With r2SCAN+U+rVV10, we obtain for NiSn2O5 (P63/mmc, no. 194) a magnetic moment of 0.00 Bohr magnetons per atom.

Calculations on Sr6Y2Ga4O15 (P2/c) with DFT (r2SCAN) yield a magnetic moment of 0.00 Bohr magnetons per atom.

Calculations on La4O2NTe2F (C222, no. 21) with DFT (r2SCAN) yield a magnetic moment of 0.00 Bohr magnetons per atom.

Calculations on U2Pd2In (P4/mbm, no. 127) with DFT (r2SCAN) yield a magnetic moment of 0.00 Bohr magnetons per atom.

Calculations on BaCaMgSb2 (Cmc21, no. 36) with r2SCAN+rVV10 yield a magnetic moment of 0.00 Bohr magnetons per atom.

Calculations on Li4SiB2 (P-6m2, no. 187) with DFT (r2SCAN) yield a magnetic moment of 0.00 Bohr magnetons per atom.

Calculations on Fe3Pd4Cu2 (C2/m, no. 12) with DFT (r2SCAN) yield a magnetic moment of 1.20 Bohr magnetons per atom.

Calculations on La2ZnGa3 (Fmmm, no. 69) with DFT (r2SCAN) yield a magnetic moment of 0.06 Bohr magnetons per atom.

With DFT (r2SCAN), we obtain for Zr13Be4B22 (P-6, no. 174) a magnetic moment of 0.00 Bohr magnetons per atom.

With r2SCAN+U, we obtain for BaMoAsO6 (P312, no. 149) a magnetic moment of 0.00 Bohr magnetons per atom.

Calculations on TlCrCl3 (Pnma) with r2SCAN+U+rVV10 yield a magnetic moment of 0.00 Bohr magnetons per atom.

Calculations on Li3Zn2SbO6 (C2/m, no. 12) with r2SCANh yield a magnetic moment of 0.00 Bohr magnetons per atom.

Calculations on Ba4LaMg5 (P4/mmm, no. 123) with DFT (r2SCAN) yield a magnetic moment of 0.02 Bohr magnetons per atom.

Calculations on Tl2YUS4 (P2/m, no. 10) with r2SCAN+rVV10 yield a magnetic moment of 0.00 Bohr magnetons per atom.

With r2SCAN+rVV10, we obtain for zinc gallate spinel a magnetic moment of 0.00 Bohr magnetons per atom.

Calculations on CaBiFeO5 (P21/c, no. 14) with r2SCAN+U yield a magnetic moment of 0.00 Bohr magnetons per atom.

Calculations on Na3Cd2FeO6 (C2/m, no. 12) with r2SCAN+U yield a magnetic moment of 0.00 Bohr magnetons per atom.

With DFT (r2SCAN), we obtain for Lu31BiO32(O2)16 (Cm) a magnetic moment of 0.00 Bohr magnetons per atom.

Calculations on YbPt2Si (Pnma, no. 62) with DFT (r2SCAN) yield a magnetic moment of 0.00 Bohr magnetons per atom.

With DFT (r2SCAN), we obtain for Ni2Pd13 (P-1, no. 2) a magnetic moment of 0.45 Bohr magnetons per atom.

With r2SCAN+D3(BJ)+SOC, we obtain for CaMgVI6 (P312, no. 149) a magnetic moment of 0.33 Bohr magnetons per atom.

Calculations on hexagonal diiron phosphide with DFT (r2SCAN) yield a magnetic moment of 1.05 Bohr magnetons per atom. When it is measured, the saturation moment per atom is 0.9567 μB (hexagonal Fe2P type, magnetisation).

Calculations on TiVW (P-1, no. 2) with DFT (r2SCAN) yield a magnetic moment of 0.00 Bohr magnetons per atom.

With PBEsol+SOC, we obtain for CoNi (P4/nmm) a magnetic moment of 1.12 Bohr magnetons per atom. In the lab, Co0.5Ni0.5 (alloy, Fm-3m) shows a saturation moment per atom of 1.14 μB.

With DFT (r2SCAN), we obtain for Sc6Ru4FeCo (P4/mmm, no. 123) a magnetic moment of 0.21 Bohr magnetons per atom.

Calculations on Nb3B4 (Immm, no. 71) with DFT (r2SCAN) yield a magnetic moment of 0.00 Bohr magnetons per atom.

With DFT (r2SCAN), we obtain for NiRu4Ir5 (P4/mmm, no. 123) a magnetic moment of 0.05 Bohr magnetons per atom.

Calculations on Zr2CuSi4 (Cmcm, no. 63) with DFT (r2SCAN) yield a magnetic moment of 0.00 Bohr magnetons per atom.

Calculations on YBiIn2O6 (Pmc21, no. 26) with r2SCAN+rVV10 yield a magnetic moment of 0.00 Bohr magnetons per atom.

Calculations on Ti3B2 (Pmn21, no. 31) with DFT (r2SCAN) yield a magnetic moment of 0.00 Bohr magnetons per atom.

With DFT (r2SCAN), we obtain for InP3 (indium triphosphide) (R-3m, no. 166) a magnetic moment of 0.00 Bohr magnetons per atom.

With rev-vdW-DF2, we obtain for Yb2Ti2O7 (ytterbium titanate) (Fd-3m, no. 227) a magnetic moment of 0.18 Bohr magnetons per atom.